Within DFT-PBEsol, GaAlN2 (P3m1) is found to have a calculated smallest direct gap of 2.846 eV. sulvanite Cu3NbTe4 (P-43m, no. 215) was studied in DFT-HSE06, where its calculated smallest direct gap equals 1.982 eV. Within HSE06+D3(BJ), In2AlN3 (P3m1, no. 156) is found to have a calculated smallest direct gap of 1.379 eV. Within AM05, CsK2P (Fm-3m) is found to have a calculated smallest direct gap of 1.182 eV. Within optB88-vdW, zinc-blende BP (F-43m) (+2.25% shear strain between [110] and [001]) is found to have a calculated smallest direct gap of 3.215 eV. In the lab, BP (F-43m) shows a smallest direct gap of 4.25 eV (film, photo- and electroreflectance). Within HSE06@PBE, LiNO3 (R-3c) (+2.4% biaxial strain in the (0001) plane) is found to have a calculated smallest direct gap of 5.599 eV. 3C-SiC (F-43m) (-1.6% uniaxial strain along [110]) was studied in PBE0, where its calculated smallest direct gap equals 6.547 eV. When unstrained SiC (cubic, F-43m) is measured, the smallest direct gap is 6.0 eV (300 K). Within DFT-PBEsol, Ga3AlN4 (Pm) (-0.75% biaxial strain in the (001) plane) is found to have a calculated smallest direct gap of 2.444 eV. Measurements on Ga3AlN4 (alloy, P63mc) find a band gap of 3.95 eV (film, 106 nm, 300 K, spectroscopic ellipsometry).